Formula, Symmetry, System, Theory, Average volume per atom [Å^3/atom], experiment
SnPbO2, No. 6, superlattice with a 3 + 3 repeat, r²SCAN+rVV10, 18.7, -
Nd2S2Te, No. 139, -, DFT-PBEsol, 26.5, Nd2S2Te (P-3m1): volume 28.33 Å³/atom (diffraction)
Zn2GaPN4, No. 82, "biaxial ε∥ = +1%, (001) plane", DFT-r2SCAN, 10.7, -
Hf6RuZn, I4/mmm, -, DFT-r2SCAN, 19.7, -
ThPtSn, F-43m, -, DFT-r2SCAN, 26.2, -
PdNiGe, No. 129, "biaxial ε∥ = +1.5%, (110) plane", PET-OMAD-S (machine-learned potential), 13.5, -
SiAsPS6, No. 9, -, r²SCAN+rVV10, 23.9, -
Cr2GeC MAX phase, P63/mmc, -, vdW-DF-cx, 10.9, -
TaReSi, P-62m, -, DFT-r2SCAN, 14.7, -
Ca2AgN, No. 63, -, PET-OMAD-S (machine-learned potential), 19.6, -
BeCdSiO4, No. 82, -, TM, 11.3, -
MgHg7SSe7, No. 156, -, DFT-r2SCAN, 28.7, -
KTlSe2, No. 140, -, WC, 28.3, -
Ti2TaPd9, No. 123, -, DFT-r2SCAN, 15.0, -
α-indium(III) iodate, -, -, DFT-r2SCAN, 16.3, "volume 15.97 Å³/atom (293 K, diffraction)"
Hg4STe3, No. 160, -, DFT-HSE06, 32.9, -